DFT results

We ran r2SCAN+SOC on RbCrCl₃ in C2/c, No. 15 and found that its magneto-crystalline anisotropy energy density K_MCA is 0.12 MJ/m³ and its magnetic anisotropy energy (MAE) is 0.10 meV per magnetic atom.
We ran DFT-r2SCAN on BiTi₈O₇ in Cmmm, No. 65 and found that its bulk modulus B is 166 GPa.
We ran r2SCAN+rVV10 on CrPS4 in C2/m (at 300 K) and found that its κL along a is 18 W/m·K, its κph ∥ b is 12 W/m·K and its c-axis phonon thermal conductivity kph is 1.9 W/m·K.
We ran r2SCAN with HSE06 band edges on an O vacancy (V(O)) in BaCl₂·H₂O in Pnma, No. 62 (at the defect's most favorable μ limit) (remark: further charges may be stable) and found that its E_form at the VBM (q = +2) is -1.97 eV and its E_form at the VBM (q = 0) is 1.70 eV.
We ran TM on AgCu₃ in Cmmm, No. 65 and found that its formation energy per atom is 0.11 eV/atom.
We ran rVV10 on AgNCO in Cmcm, No. 63 (under biaxial strain of -0.8% in the (010) plane) and found that its lowest q = 0 optical phonon frequency ν_opt (minus sign if imaginary) is 23.26 cm^-1.
When NaPbErCl₆ in P3̄1c, No. 163 is calculated with DFT-HSE06 (remark: 4f levels left out), the computed minimum direct band gap is 5.17 eV.
When SrMn₂O₄ in Pbcm, No. 57 is calculated with r2SCAN+U, the computed minimum direct band gap is 2.65 eV.
When ZrSnS2Te2 in Cc is calculated with SevenNet-l3i5 (machine-learned potential) (remark: doubtful: it relaxed to a cell whose proportions differ from the given one's by over 8%), the Voigt–Reuss–Hill shear modulus is 5.94 GPa, the Hill Young's modulus EH is 15.01 GPa, the ω_max(Γ) of the simulation cell is 296.3 cm^-1, the Poisson's ratio from the Hill-averaged bulk and shear moduli is 0.264, the vL (polycrystal) is 2.011 km s⁻¹ and the shear sound speed (polycrystalline) is 1.139 km s⁻¹.
When Zn on Ga's site in wurtzite GaP in P63mc (in the growth that favours it most) is calculated with r2SCAN with HSE06 band edges, the formation energy (EF = Eg/2) is -0.23 eV.
We ran r2SCAN+rVV10 on the CaGe₂B₂O₈ (100) surface in P1̄, No. 2 and found that its γ_surf is 1.02 J/m².
When HfPdMn in I4mm is calculated with DFT-r2SCAN, the bulk modulus B is 130 GPa.
When the (104) facet of P₂Cl₄ (tetrachlorodiphosphine) in P2₁/c, No. 14 is calculated with r2SCAN+rVV10, the γ_surf is 0.11 J/m².
When a Sb vacancy (V(Sb)) in Ga₂SbSe₄ in P4/nnc, No. 126 is calculated with r2SCAN+rVV10 with HSE06 band edges, the zero-phonon line for hole capture in charge state -2 is 1.44 eV, the relaxation energy for hole capture in charge state -2 is 0.99 eV, the mean phonon energy ħω for hole capture at q = -2 is 9 meV, the Huang–Rhys factor (lower bound) for hole capture in the -2 charge state is 106.5 and the classical hole capture barrier from the configuration coordinate diagram (initial charge -2) is 0.05 eV.
When BaSrMgSbP in Cmc2₁, No. 36 (300 K) is calculated with r2SCAN+rVV10, the κL along a is 4.2 W/m·K, the κph ∥ b is 1.8 W/m·K and the c-axis phonon thermal conductivity kph is 2.5 W/m·K.
When HfCoNiGa in F-43m is calculated with DFT-r2SCAN, the bulk modulus B is 171 GPa.
When PbFe₂(P₂O₇)₂ in P1̄, No. 2 is calculated with r2SCAN+U, the cell volume per atom is 12.4 Å³/atom. In the lab, it shows a volume of 12.16 Å³/atom (298 K, diffraction).
When Pa2VO6 in Pnnm is calculated with DFT-r2SCAN, the valence-band effective DOS at 300 K is 6.4e+20 cm^-3, the spacing between the uppermost valence band and the next one of like spin is 0.00 eV and the E_VBM − E_VBM(opposite spin) is 2.83 eV.
We ran r2SCAN+rVV10 on Al₄SbAs₃ in P4̄3m, No. 215 (600 K) and found that its size of cubic forces relative to harmonic forces in per cent for classical thermal motion is 24, its percent 4-phonon contribution to τ⁻¹ of heat-carrying phonons is 27 and its Wigner coherence term as a percentage of total κL is 1.
When NbGaSb in P4/nmm is calculated with DFT-r2SCAN, the interband imaginary permittivity ε″ at 0.5 eV is 24, the interband imaginary permittivity ε″ at 0.75 eV is 25, the interband imaginary permittivity ε″ at 1 eV is 23, the interband imaginary permittivity ε″ at 1.25 eV is 17, the interband imaginary permittivity ε″ at 1.5 eV is 16 and the interband imaginary permittivity ε″ at 2 eV is 11.
We ran r2SCAN+rVV10 on Hg₂SiS₄ in I4̄2m, No. 121 and found that its cell volume per atom is 24.2 Å³/atom.
When the Ru₃CuAl₂ (101̄0) surface in P3̄m1, No. 164 (t_film = 7.3 Å) is calculated with DFT-HSE06, the computed band-gap energy is 0.00 eV.
We ran DFT-r2SCAN on Ta₈Co in I4/mmm, No. 139 and found that its net magnetic moment μ is 0.04 μB/atom.
We ran r2SCAN+rVV10 on Rb₃Y₂NpSe₆ in C2/m, No. 12 and found that its mean Bader atomic volume of rubidium is 28.3 Å³, its mean Bader atomic volume of yttrium is 15.5 Å³, its mean Bader atomic volume of neptunium is 22.3 Å³ and its mean Bader atomic volume of selenium is 38.6 Å³.
We ran DFT-r2SCAN on YFeW2O8 in P-1 and found that its mean-field critical temperature is 286 K and its ΘCW is -83 K.
We ran DFT-r2SCAN on AuAsF₆ in Ia3̄, No. 206 and found that its C11 is 59.2 GPa, its C12 is 31.6 GPa and its C44 is 1.8 GPa.
When Sc2Ag4Zn5 in Fmmm is calculated with DFT-r2SCAN, the mass density is 7.10 g/cc.
When RbCrOsO₆ in P312, No. 149 is calculated with r2SCAN shifted to the HSE06 gap, the computed energy difference ΔE (absorption onset minus band gap) is 0.05 eV, the photon energy hν at the 10 per micron onset of direct absorption is 1.61 eV and the ideal PCE at 0.5 μm absorber thickness (direct transitions only) is 31.0 %.
When Rh₂ZnSi in P4/mmm, No. 123 is calculated with DFT-r2SCAN, the real permittivity ε′ at 633 nm is 0.73 and the imaginary part of the dielectric constant at a wavelength of 633 nm is 15.
When a Ga interstitial (Gaᵢ) in B20 ruthenium monosilicide is calculated with the study of a defect (r2SCAN, against HSE06's band edges), the ΔHf of the defect at EF = E_VBM + Eg/2 in its most favorable growth limit is 5.28 eV and the interstitial E_f at EF = Eg/2 (elemental chemical potential) is 4.99 eV.
When a-ZnO–MgO–Al₂O₃ (59.7 mol% ZnO, 29.8 mol% MgO, 10.5 mol% Al₂O₃) is calculated with r2SCAN+rVV10 (remark: a learned potential made the glass), the ion-clamped dielectric constant is 3.47 and the static dielectric constant κ is 11.0.
We ran DFT-r2SCAN on V₃W₂ in C2/m, No. 12 and found that its DOS at EF with SOC is 1.07 per eV per atom and its E_coh (SOC) is 5.87 eV/atom.